Calculated properties

A (011̄1) slab of strontium sulfoapatite (Sr₁₀(PO₄)₆S) (O-terminated, with Sr and O beneath, from the bulk band edges) was studied in DFT-r2SCAN, where its surface ionization potential (IP) equals 4.6 eV.
Measurements on C4H3N3 (Pc) find a = 5.723, b = 3.696, c = 10.244 Å (158 K, on the paper's own axes). C₄H₃N₃ [Pc, no. 7] (at a pressure of 1.5 GPa) was studied in r2SCAN+D3(BJ), where its lattice parameter a equals 5.431 Å, its cell parameter along the b axis equals 3.478 Å, its c-axis length equals 10.09 Å, its density equals 1.634 g/cm^3, its avg. NN distance r_NN equals 1.137 Å and its shortest C–X distance (X in the first shell) equals 1.076 Å.
Within DFT-r2SCAN, silicon substituting for indium neighboring silicon substituting for indium (Si_In–Si_In) in CuAu-I ordered InGaAs₂ [P4̄m2, no. 115] (compositionally ordered alloy) is found to have a relative energy of the most stable configuration found at 5.87 Å separation (q = +2, closest pair set to zero) of -0.14 eV and a relative energy of the most stable configuration found at 5.92 Å separation (q = +2, closest pair set to zero) of -0.10 eV.
Ba₂NiCuIn₆ [R3̄m, no. 166] was studied in DFT-r2SCAN, where its Drude plasma frequency equals 2.96 eV, its square root of the mean-square Fermi velocity equals 4.83 ×10⁵ m/s, its figure of merit ρ_0λ equals 30.1 ×10⁻¹⁶ Ω m², its ħω_p,min equals 2.82 eV, its max. plasma freq. equals 3.21 eV and its ρ × λ (best axis) equals 26.8 ×10⁻¹⁶ Ω m².
Y₄Fe₃B₆ [C2/m, no. 12] was studied in DFT-r2SCAN, where its elastic stiffness constant C46 equals -7.4 GPa.
N-type carriers in Cs₂Te₂ [Pbam, no. 55] was studied in r2SCAN with spin–orbit coupling (remark: The undoped crystal's own electrons and holes change the coefficient by 10 μV/K or more up to 10¹⁸ per cm³ at 900 K, and the second set's often at heavier doping and lower temperature too. Those values hang on the gap, and on giving electrons and holes the same relaxation time. r2SCAN usually makes a gap too narrow. HSE06 gives these bands a gap of 1.74 eV), where its 300 K Seebeck coefficient when doped to 1e+18 carriers per cubic centimeter equals -602 uV/K, its 300 K Seebeck coefficient when doped to 1e+19 carriers per cubic centimeter equals -405 uV/K, its 300 K Seebeck coefficient when doped to 1e+20 carriers per cubic centimeter equals -216 uV/K and its 300 K Seebeck coefficient when doped to 1e+21 carriers per cubic centimeter equals -66 uV/K.
Within DFT-HSE06, Ga4Se3S5 [P1] (+1.2% biaxial strain in the (001) plane) is found to have a calculated VBM–CBM gap of 1.9 eV.
Within Boltzmann equation in r2SCAN+U, Ga₂Al₂Sb₂O₉ [Pbam, no. 55] is found to have a fraction of the lattice thermal conductivity from wave-like tunneling at 300 K in r2SCAN with a Hubbard U correction of 9.3 %, a lattice thermal conductivity anisotropy κ_max/κ_min at 300 K (r2SCAN+U, BTE) of 1.78, a lattice thermal conductivity along the least conductive direction at 300 K (BTE, r2SCAN+U) of 3.68 W m⁻¹ K⁻¹, a r2SCAN+U average phonon linewidth-to-frequency ratio at 300 K of 3.3 % and an orientation-averaged phonon thermal conductivity at T = 300 K from r²SCAN+U Boltzmann transport calculations of 4.96 W m⁻¹ K⁻¹.
Cd₂Zr₃O₈ [C2/m, no. 12] ((010) biaxial strain, ε_∥ = +1.5%, ε_⊥ = 0) was studied in PET-MAD-S 1.6 (machine-learned potential), where its ΔE vs. the undeformed cell equals 5.119 meV atom⁻¹ and its avg. in-plane stress (+ = tension) equals 3.794 GPa.
Within r2SCAN with spin–orbit coupling, n-type carriers in sulfohalite (Na₆(SO₄)₂ClF) is found to have a 600 K Seebeck coefficient when doped to 1e+18 carriers per cubic centimeter of -507 uV/K, a 600 K Seebeck coefficient when doped to 1e+19 carriers per cubic centimeter of -311 uV/K and a 600 K Seebeck coefficient when doped to 1e+20 carriers per cubic centimeter of -134 uV/K.
Within DFT-r2SCAN, Ni₆SbAs [P4/mmm, no. 123] is found to have a saturation magnetisation μ_0M_s of 0.13 T and a spin polarization at E_F of 16 %.
Sr₅AuZn₂ [I4/mcm, no. 140] was studied in DFT-r2SCAN, where its electric field gradient V_zz at Zn equals -3.92 ×10²¹ V/m², its Zn quadrupolar asymmetry parameter η_Q equals 0.51, its Zn quadrupolar coupling magnitude equals 11.6 MHz and its highest-frequency Zn NQR line equals 3.32 MHz.
Within DFT-r2SCAN, LaNiRu [Imma, no. 74] is found to have a real permittivity ε′ at 633 nm of -0.89 and an imaginary part of the dielectric function at 633 nm of 27.
Sc₈Si₅C [I4̄, no. 82] was studied in PET-OMat-S (machine-learned potential), where its cell volume per atom equals 19 A^3/atom.
C₁₄H₁₈Cl₂N₂Pd [P1̄, no. 2] was studied in r2SCAN+rVV10, where its electron effective mass along c equals 4.5 m₀ and its electron mass 27° off the [110] direction equals 49 m₀.
RbLiSO₄ [P2₁/c, no. 14] was studied in DFT-r2SCAN, where its valence-band separation E_v1 − E_v2 equals 0.00 eV.
Within DFT-HSE06, BaCoPuS₃ [Cmcm, no. 63] is found to have a calculated VBM–CBM gap of 0.5 eV.
the Cd₀.₇₅Mg₀.₂₅Se/In₀.₈₁₂₅Al₀.₁₈₇₅As interface, (110) orientation, at the in-plane lattice constant of InAs was studied in HSE06 with spin–orbit coupling, where its valence band offset of the first layer with respect to the second layer equals -0.982 eV, its calculated bandgap of the first layer equals 1.837 eV and its calculated bandgap of the second layer equals 0.537 eV.
Within DFT-r2SCAN, TlCuZrF₇ [Cmcm, no. 63] is found to have a shortest Cu–F bond length of 1.94 Å, a shortest Zr–F bond length of 2.02 Å and a shortest Tl–F bond length of 2.82 Å.
Within r2SCAN with spin–orbit coupling, W2FeRh9 [P4/mmm] is found to have an orbital magnetic moment of tungsten with spins along the a axis of -0.004 μ_B and a W orbital magnetic moment (spin quantization axis along b) of 0.000 μ_B.
Zr₂FeSi₂(0 1 0) surface [C2/m, no. 12] (5.8 Å thick film) was studied in PBEsol+DMFT, where its maximum PM-phase persistent d-shell moment equals 1.902 μ_B and its largest equal-time local magnetic moment of any d shell equals 2.307 μ_B.
Na₂ScSbS₄ [P2/m, no. 10] was studied in MACE-MPA-0 (machine-learned potential), where its min. optical phonon freq. at Γ (imag. as negative) equals 73.70 1/cm.
Li₃Ba₂HgSb₄ [P4̄m2, no. 115] was studied in r2SCAN+rVV10, where its shortest Li–Sb bond length equals 2.71 Å, its shortest Hg–Sb bond length equals 2.91 Å and its shortest Ba–Sb bond length equals 3.62 Å.
Mg₃MnN₄ [Pmn2₁, no. 31] was studied in DFT-r2SCAN, where its worst-axis ρ_0λ equals 96.1 ×10⁻¹⁶ Ω m² and its spin polarization of the current equals 100 %.